DFT results

- AlLaO3 (space group #63), Al(i), under the most favorable growth conditions for the defect: r2SCAN with HSE06 band edges (remark: further charges may be stable) defect formation energy at mid-gap -1.06 eV
- BaCuErS3 (space group #63): r2SCAN meta-GGA average Bader volume of Ba 25.8 Å3, average Bader volume of Er 14.4 Å3, average Bader volume of Cu 13.2 Å3, average Bader volume of S 27.7 Å3
- BaIn2P2 (space group #11): r2SCAN+rVV10 heat capacity per unit mass at constant volume and 298 K 0.273 J g⁻¹ K⁻¹
- PdPt4Zn2 (space group R-3m): r2SCAN meta-GGA Fermi-level DOS projected onto Pd 4d orbitals (per eV per Pd atom) 1.03, Fermi-level DOS projected onto Pt 5d orbitals (per eV per Pt atom) 0.60, Fermi-level DOS projected onto Zn 3d orbitals (per eV per Zn atom) 0.007
- Ni2SnZr2 (space group #65): DFT-LDA E_f -0.62 eV per atom
- InLaTe2 (space group #38): HSE06 + SOC σ_cc/τ at zero doping and T = 300 K 0.00011 ×10¹⁸ per Ω m s, σ_cc/τ at zero doping and T = 600 K 0.016 ×10¹⁸ per Ω m s, σ_cc/τ at zero doping and T = 900 K 0.12 ×10¹⁸ per Ω m s
- LaRh2Si (space group #63): r2SCAN meta-GGA average partial charge on lanthanum by Bader partitioning 1.56 e, average partial charge on rhodium by Bader partitioning -1.08 e, average partial charge on silicon by Bader partitioning 0.61 e
- InPS4 (space group #82): r2SCAN meta-GGA a-axis lattice constant 5.772 Å, lattice parameter c 9.016 Å; vs lab value: a = 5.623, c = 9.058 Å (diffraction)